Computed values

crystal & symmetry & case & functional & cell volume per atom [Å3/atom] & observed \\
\hline
sphalerite (ZnS) & - & biaxially strained by -1.2% in the (001) plane & GGA-PBEsol & 19 & unstrained ZnS (F-43m): volume 19.84 Å³/atom (diffraction) \\
LiNi$_{2}$TiO$_{6}$ & R3, no. 146 & - & r²SCAN & 9 & - \\
NaVWO$_{6}$ & Cm, no. 8 & - & r2SCAN+rVV10 & 13 & - \\
VMoN$_{2}$ & P6$_{3}$/mmc, no. 194 & - & r²SCAN & 10 & - \\
Lu2Rh15In2 & R-3m & - & r²SCAN & 16 & - \\
HfPd2Si2 & I4/mmm & - & PET-OMAD-S (machine-learned potential) & 15 & - \\
Cs$_{3}$AcI$_{6}$ & P2$_{1}$/c, no. 14 & - & GGA-PBE & 60 & - \\
Fr$_{2}$TaOF$_{5}$ & Cm, no. 8 & - & r2SCAN+rVV10 & 20 & - \\
LiAuS & Fddd, no. 70 & - & r²SCAN & 19 & volume 18.69 Å³/atom (153 K, diffraction) \\
NaCl-type SrSe & - & - & GGA-PBEsol & 30 & volume 30.23 Å³/atom (diffraction) \\
CsBiF$_{4}$ & Pnma, no. 62 & - & rev-vdW-DF2 & 17 & - \\
Tl$_{2}$O & R-3m, no. 166 & - & r²SCAN & 24 & volume 22.51 Å³/atom (diffraction) \\
La$_{2}$Rh$_{9}$Ga$_{6}$ & P6/mmm, no. 191 & - & r²SCAN & 18 & - \\
3C-SiC & - & biaxially strained by +1% in the (110) plane & revPBE+D3 & 11 & unstrained SiC (F-43m): volume 10.35 Å³/atom (diffraction) \\
CaMg$_{2}$Sb$_{2}$ & C2/m, no. 12 & - & LDA & 27 & CaMg2Sb2 (P-3m1): volume 28.51 Å³/atom (diffraction) \\
CeRe$_{2}$O$_{7}$ & Cmcm, no. 63 & - & r2SCAN+U & 13 & - \\
CsCl-type ScAg & - & external pressure of 7.5 GPa & PET-MAD-S 1.6 (machine-learned potential) & 19 & ScAg (Pm-3m) at ambient pressure: volume 19.86 Å³/atom (diffraction) \\
Tl$_{2}$Ni$_{3}$F$_{8}$ & R-3m, no. 166 & - & r2SCAN+rVV10 & 16 & - \\
ZrMo & Pm-3m, no. 221 & - & EAM (force field) & 19 & - \\
CaCd$_{2}$As$_{2}$ & P-3m1, no. 164 & - & PET-OMAD-S (machine-learned potential) & 23 & volume 23.99 Å³/atom (diffraction) \\
CoB & Pm-3m, no. 221 & - & r²SCAN & 7 & CoB (Pnma): volume 7.86 Å³/atom (diffraction) \\
half-Heusler ScNiSb & - & - & GGA-PBEsol & 18 & - \\
InI & Cmcm, no. 63 & - & PET-OMAD-S (machine-learned potential) & 34 & volume 37.20 Å³/atom (diffraction) \\
BaMgZnAs$_{2}$ & P4$_{2}$/mmc, no. 131 & - & r²SCAN & 24 & - \\